Calculated properties

antifluorite SnMg₂ [Fm3̄m]
functional: PET-OMat-S (machine-learned potential)
lowest optical-branch frequency at the BZ center (negative for an imaginary mode): 174.1 cm^-1

tetragonal perovskite TiBaO₃, +2% equibiaxial strain in (001), other strain components zero
functional: rigid-ion Morse (force field)
remark: doubtful
lowest optical-branch frequency at the BZ center (negative for an imaginary mode): 179.5 cm^-1

InBN₂ [P4̄m2]
functional: PBEsol
lowest optical-branch frequency at the BZ center (negative for an imaginary mode): 243.7 cm^-1

NiSi2 [Fm-3m], at 4 GPa
functional: PET-OMAD-S (machine-learned potential)
lowest optical-branch frequency at the BZ center (negative for an imaginary mode): 331.0 cm^-1

GaB₂N₂P [P3m1]
functional: MACE-MPA-0 (machine-learned potential)
lowest optical-branch frequency at the BZ center (negative for an imaginary mode): 139.4 cm^-1

VTa₂N₃ [P6̄2m]
functional: r2SCAN
lowest optical-branch frequency at the BZ center (negative for an imaginary mode): 189.6 cm^-1
phonon-limited basal-plane resistivity at 300 K: 20.11 micro-ohm cm
phonon resistivity ρph parallel to c at T = 300 K: 23.21 micro-ohm cm
300 K electron mean free path: 16.13 nm

wurtzite BP [P6₃mc], +1% (0001) biaxial strain
functional: PET-OMAD-S (machine-learned potential)
lowest optical-branch frequency at the BZ center (negative for an imaginary mode): 188.2 cm^-1
κl,avg (300 K): 394.6 W m⁻¹ K⁻¹
lattice thermal conductivity perpendicular to the c axis at 300 K: 417.5 W m⁻¹ K⁻¹
κph ∥ c at 300 K: 348.7 W m⁻¹ K⁻¹
average lattice thermal conductivity of the isotopically pure crystal at 300 K: 425.7 W m⁻¹ K⁻¹
experiment: unstrained BP (F-43m): thermal conductivity = 490 W/(m K) (295 K, time-domain thermoreflectance), thermal conductivity = 350 W/(m K) (300 K); unstrained BP (cubic, F-43m): thermal conductivity = 500 W/(m K) (298 K)

Zn₂CdS₃ [P3m1]
functional: PBEsol
lowest optical-branch frequency at the BZ center (negative for an imaginary mode): 43.19 cm^-1
κl,avg (300 K): 10.51 W m⁻¹ K⁻¹
lattice thermal conductivity perpendicular to the c axis at 300 K: 11.03 W m⁻¹ K⁻¹
κph ∥ c at 300 K: 9.483 W m⁻¹ K⁻¹
average lattice thermal conductivity of the isotopically pure crystal at 300 K: 11.12 W m⁻¹ K⁻¹

fluorite-type Al₂Pt [Fm3̄m], +3% (110) biaxial strain
functional: MEAM (force field)
lowest optical-branch frequency at the BZ center (negative for an imaginary mode): 300.4 cm^-1

WTa₂N₃ [P6̄]
functional: MACE-MPA-0 (machine-learned potential)
lowest optical-branch frequency at the BZ center (negative for an imaginary mode): 34.84 cm^-1

D022 Al₃Ti [I4/mmm]
functional: PET-MAD-S 1.6 (machine-learned potential)
lowest optical-branch frequency at the BZ center (negative for an imaginary mode): 205.5 cm^-1

bronze-phase TiO₂, 6 GPa
functional: Buckingham (force field)
lowest optical-branch frequency at the BZ center (negative for an imaginary mode): 151.9 cm^-1

hexagonal Li3P [P63/mmc]
functional: PBEsol+D3
lowest optical-branch frequency at the BZ center (negative for an imaginary mode): 127.6 cm^-1

RbO₃Cl [R3m]
functional: PBEsol
lowest optical-branch frequency at the BZ center (negative for an imaginary mode): 72.73 cm^-1

TaWCSi [P3m1]
functional: PET-MAD-S 1.6 (machine-learned potential)
lowest optical-branch frequency at the BZ center (negative for an imaginary mode): 134.7 cm^-1

L21-AlNi₂Ti
functional: PBEsol
lowest optical-branch frequency at the BZ center (negative for an imaginary mode): 116.2 cm^-1

MoWGe₂Si₂ [P4/mmm]
functional: r2SCAN
lowest optical-branch frequency at the BZ center (negative for an imaginary mode): 137.1 cm^-1

Ga₄P₃As [Amm2]
functional: GFN1-xTB (tight binding)
lowest optical-branch frequency at the BZ center (negative for an imaginary mode): 61.03 cm^-1

rhombohedral AlLaO₃, 3 GPa
functional: PBEsol
remark: doubtful: the differences between the cells may be largely numerical noise or rounding
lowest optical-branch frequency at the BZ center (negative for an imaginary mode): 26.95 cm^-1

InAlTe3 [R-3]
functional: PET-OMAD-S (machine-learned potential)
lowest optical-branch frequency at the BZ center (negative for an imaginary mode): 39.47 cm^-1

WHfC [P3m1]
functional: PBEsol
lowest optical-branch frequency at the BZ center (negative for an imaginary mode): 118.2 cm^-1

delafossite AlCuO₂ [R3̄m], +1% (0001) biaxial strain
functional: rigid-ion Morse (force field)
lowest optical-branch frequency at the BZ center (negative for an imaginary mode): -80.55 cm^-1

Al₄P₃As [P4̄m2]
functional: PBEsol
lowest optical-branch frequency at the BZ center (negative for an imaginary mode): 92.47 cm^-1
average electronic part of the relative permittivity: 8.637
κl,avg (300 K): 42.66 W m⁻¹ K⁻¹
lattice thermal conductivity perpendicular to the c axis at 300 K: 48.16 W m⁻¹ K⁻¹
κph ∥ c at 300 K: 31.66 W m⁻¹ K⁻¹
average lattice thermal conductivity of the isotopically pure crystal at 300 K: 42.66 W m⁻¹ K⁻¹

NiPdPt₂Si₄ [Pm]
functional: PET-OMat-S (machine-learned potential)
lowest optical-branch frequency at the BZ center (negative for an imaginary mode): 52.49 cm^-1

AgZr₂ [I4/mmm], +1.5% equibiaxial strain in (001), other strain components zero
functional: EAM (force field)
remark: doubtful: it relaxed to a cell whose proportions differ from the given one's by over 8%
lowest optical-branch frequency at the BZ center (negative for an imaginary mode): 135.6 cm^-1

hcp Al [P63/mmc], -0.8% biaxial strain in the (0001) plane
functional: SevenNet-l3i5 (machine-learned potential)
lowest optical-branch frequency at the BZ center (negative for an imaginary mode): 124.4 cm^-1

Zr₃HfN₄ [P6̄m2]
functional: PET-OMAD-S (machine-learned potential)
lowest optical-branch frequency at the BZ center (negative for an imaginary mode): 104.0 cm^-1

AlBAs₂ [R3m], 15 GPa
functional: PBEsol
lowest optical-branch frequency at the BZ center (negative for an imaginary mode): 59.70 cm^-1

Mg3NF3 [Pm-3m], +1.2% biaxial strain in the (111) plane
functional: PBE
lowest optical-branch frequency at the BZ center (negative for an imaginary mode): 171.4 cm^-1

AgCuAl2 [P2/m]
functional: LDA
lowest optical-branch frequency at the BZ center (negative for an imaginary mode): 110.4 cm^-1

CdNaSi [P4/nmm]
functional: PET-MAD-S 1.6 (machine-learned potential)
lowest optical-branch frequency at the BZ center (negative for an imaginary mode): 76.24 cm^-1

PtCu₂Ti [Fm3̄m]
functional: PBEsol
lowest optical-branch frequency at the BZ center (negative for an imaginary mode): 158.1 cm^-1